{"compound": "CuSr4O5", "space_group": "I4/m", "method": "HSE06", "net magnetic moment [μB/atom]": 0.1}
{"compound": "Hf2RuCu", "space_group": "P4/mmm", "method": "LDA", "formation energy [eV/atom]": -0.4}
{"compound": "LiScS2", "space_group": "R-3m", "method": "HISS+SOC", "calculated smallest direct gap [eV]": 4.220}
{"compound": "ZnCl2", "space_group": "Ibam", "method": "r2SCAN+rVV10", "net magnetic moment [μB/atom]": 0.0}
{"compound": "Bi2O2Se", "space_group": "I4/mmm", "method": "PBEsol", "lattice constant a [Å]": 3.874, "lattice constant c [Å]": 12.15, "density [g/cm³]": 9.629, "mean distance to the nearest neighbour [Å]": 2.504, "mean distance from Se to its 20 nearest neighbours [Å]": 3.521, "experiment": "a = 3.89 Å (body-centred tetragonal layered, X-ray diffraction)"}
{"compound": "FeMn7Ca5Sr3O24", "space_group": "Cm", "method": "r2SCAN+U", "states at the Fermi level per eV per atom of its element (Sr 4d)": 0.002, "states at the Fermi level per eV per atom of its element (Ca 3d)": 0.002, "states at the Fermi level per eV per atom of its element (Mn 3d)": 0.020, "states at the Fermi level per eV per atom of its element (Fe 3d)": 0.20, "states at the Fermi level per eV per atom of its element (O 2p)": 0.061}
{"compound": "FeBa2O2F2", "space_group": "I4/mmm", "method": "HSE06", "remark": "doubtful", "calculated band gap [eV]": 2.0}
{"compound": "Bi2YbO4Br", "space_group": "P4/mmm", "method": "r2SCAN", "largest spin moment within a sphere [μB]": 0.90}
{"compound": "red ZnP2", "system": "missing phosphorus atom (VP), on the 8b lattice site at 0.01, 0.02, 0.37", "method": "r2SCAN with HSE06 band edges", "zero phonon line (hole capture at charge -1) [eV]": 1.37, "relaxation energy (hole capture at charge -1) [eV]": 0.35, "mean phonon energy (hole capture at charge -1) [meV]": 17, "lower bound on the Huang Rhys factor (hole capture at charge -1)": 20.5, "classical barrier to nonradiative capture (hole capture at charge -1) [eV]": 0.73, "emission peak if radiative (hole capture at charge -1) [eV]": 1.02}
{"compound": "PuYSr2O6", "space_group": "P21/c", "method": "r2SCAN+U", "largest spin moment within a sphere [μB]": 2.77, "best other order less best altermagnet [meV per magnetic atom]": -1.2}
{"compound": "ScYSe3", "space_group": "R3", "system": "evaluated at temperature T = 300 K", "method": "r2SCAN+rVV10", "frequency below which heat is carried (50%) [cm-1]": 39, "frequency below which heat is carried (90%) [cm-1]": 94}
{"compound": "CeRb2I4Cl2", "space_group": "C2/m", "method": "r2SCAN+rVV10", "energy above hull [meV/atom]": 59, "cohesive energy [eV/atom]": 3.39, "density [g/cm³]": 4.20, "formation energy with spin-orbit coupling [eV/atom]": -1.787}
{"compound": "Al4GaBP6", "space_group": "P3m1", "method": "PET-OMAD-S (machine-learned potential)", "shear modulus (Hill average) [GPa]": 45.53, "Young's modulus (Hill average) [GPa]": 116.5, "elastic constant C11 [GPa]": 149.1, "elastic constant C12 [GPa]": 57.44, "elastic constant C13 [GPa]": 48.82, "elastic constant C33 [GPa]": 185.7}
{"compound": "C15 Ni2La", "method": "r2SCAN", "electrons per atom (filled shells, La 5d)": 2.6, "band centre from the Fermi level (filled shells, La 5d) [eV]": -2.81, "electrons per atom (filled shells, La 4f)": 0.3, "band centre from the Fermi level (filled shells, La 4f) [eV]": -1.95, "electrons per atom (filled shells, Ni 3d)": 8.8, "band centre from the Fermi level (filled shells, Ni 3d) [eV]": -1.94}
{"compound": "cubic SrTiO3", "space_group": "Pm-3m", "system": "Cu on Sr's site", "method": "r2SCAN with HSE06 band edges", "remark": "The perfect crystal gains by a distortion that a defect or a carrier set off in another calculation, so it is probably unstable at 0 K, and these numbers are for the undistorted form", "zero phonon line (electron capture at charge +1) [eV]": 1.99, "relaxation energy (electron capture at charge +1) [eV]": 1.04, "mean phonon energy (electron capture at charge +1) [meV]": 73, "lower bound on the Huang Rhys factor (electron capture at charge +1)": 14.3, "classical barrier to nonradiative capture (electron capture at charge +1) [eV]": 0.21, "emission peak if radiative (electron capture at charge +1) [eV]": 0.95}
{"compound": "ZrCuNaS3", "space_group": "Cmcm", "method": "r2SCAN", "electron mass (along a) [m_e]": 0.31, "electron mass (along b) [m_e]": 3.6, "electron mass (along c) [m_e]": 6.0}
{"compound": "RuCo3Ni2", "space_group": "P3m1", "method": "optB88-vdW", "calculated band gap [eV]": 0.0}
{"compound": "NiMg5O6", "space_group": "C2/m", "method": "r2SCAN", "volume [Å³/atom]": 9}
{"compound": "MgSiSb2", "space_group": "Cm", "method": "PBEsol", "density of states within about 0.2 eV of the Fermi level [states/eV per atom]": 0.116}
{"compound": "AlNdBa2O5", "space_group": "P21", "method": "r2SCAN", "mean electron effective mass [m_e]": 0.57}
{"compound": "Ba2As", "system": "(100) slab, film thickness ~10 Å", "method": "HSE06", "remark": "doubtful: this k-mesh is coarse for a metal", "work function [eV]": 2.1}
{"compound": "BaTiN2", "space_group": "I-42d", "method": "PET-MAD-S 1.6 (machine-learned potential)", "shear modulus (Hill average) [GPa]": 27.39, "Young's modulus (Hill average) [GPa]": 75.36, "elastic constant C11 [GPa]": 200.1, "elastic constant C12 [GPa]": 68.33, "elastic constant C13 [GPa]": 82.04, "elastic constant C33 [GPa]": 98.92}
{"compound": "Bi2AsS2", "space_group": "C2/m", "system": "hole transport", "method": "r2SCAN + SOC", "remark": "The undoped crystal's own electrons and holes change the coefficient by 10 μV/K or more up to 10¹⁹ per cm³ at 300 K, up to 10¹⁹ at 600 K and up to 10²⁰ at 900 K, and the second set's often at heavier doping and lower temperature too. Those values, of which some even have their sign reversed, hang on the gap, and on giving electrons and holes the same relaxation time. r2SCAN usually makes a gap too narrow. HSE06 gives these bands a gap of 0.12 eV", "Seebeck coefficient at 900 K (doping 1e+18 per cm³) [μV/K]": -45, "Seebeck coefficient at 900 K (doping 1e+19 per cm³) [μV/K]": -25, "Seebeck coefficient at 900 K (doping 1e+20 per cm³) [μV/K]": 88, "Seebeck coefficient at 900 K (doping 1e+21 per cm³) [μV/K]": 51}
{"compound": "ZrTiRh", "space_group": "Imma", "method": "r2SCAN", "interband ε2 (3 eV)": 18, "interband ε2 (5 eV)": 11}
{"compound": "C15 LaOs2", "space_group": "Fd-3m", "method": "r2SCAN", "remark": "elastically unstable", "elastic constant (C11) [GPa]": 179, "elastic constant (C12) [GPa]": 200, "elastic constant (C44) [GPa]": 7.9}
{"compound": "La2Pt4GeAs3", "space_group": "P-4m2", "method": "r2SCAN", "mean Bader basin volume (La) [Å³]": 21.1, "mean Bader basin volume (Pt) [Å³]": 21.6, "mean Bader basin volume (Ge) [Å³]": 15.7, "mean Bader basin volume (As) [Å³]": 17.5}
{"compound": "AlSnMg6", "space_group": "P4/mmm", "system": "+0.5% equibiaxial strain in (100)", "method": "r2SCAN", "density of states within about 0.2 eV of the Fermi level [states/eV per atom]": 0.396, "energy relative to the unstrained cell [meV/atom]": 0.364, "mean in-plane stress, positive in tension [GPa]": 0.510}
{"compound": "Ag2Ca5Sb", "space_group": "I4/mcm", "method": "r2SCAN", "states at Fermi level with spin-orbit coupling [per eV per atom]": 0.49}
{"compound": "GaBa5LiN3F5", "space_group": "Pnma", "method": "r2SCAN + SOC", "valence spin splitting [meV]": 0.00, "valence spin splitting coefficient α [eV Å]": 0.00, "conduction spin splitting [meV]": 0.00, "conduction spin splitting coefficient α [eV Å]": 0.00}
{"compound": "Ni4CaGe", "space_group": "Cmmm", "method": "r2SCAN", "absorption of a small sphere in water (400 to 700 nm) [μm²/μm³]": 22, "absorption of a small sphere in water (700 to 1350 nm) [μm²/μm³]": 4.7}
{"compound": "IrFeHf2", "space_group": "P4/mmm", "method": "r2SCAN", "field gradient's asymmetry (Hf)": 0.00, "field gradient Vzz (Fe) [×10²¹ V/m²]": 2.11, "field gradient's asymmetry (Fe)": 0.00}
{"compound": "RhMnNb6", "space_group": "Pm-3", "method": "r2SCAN", "bulk modulus [GPa]": 183}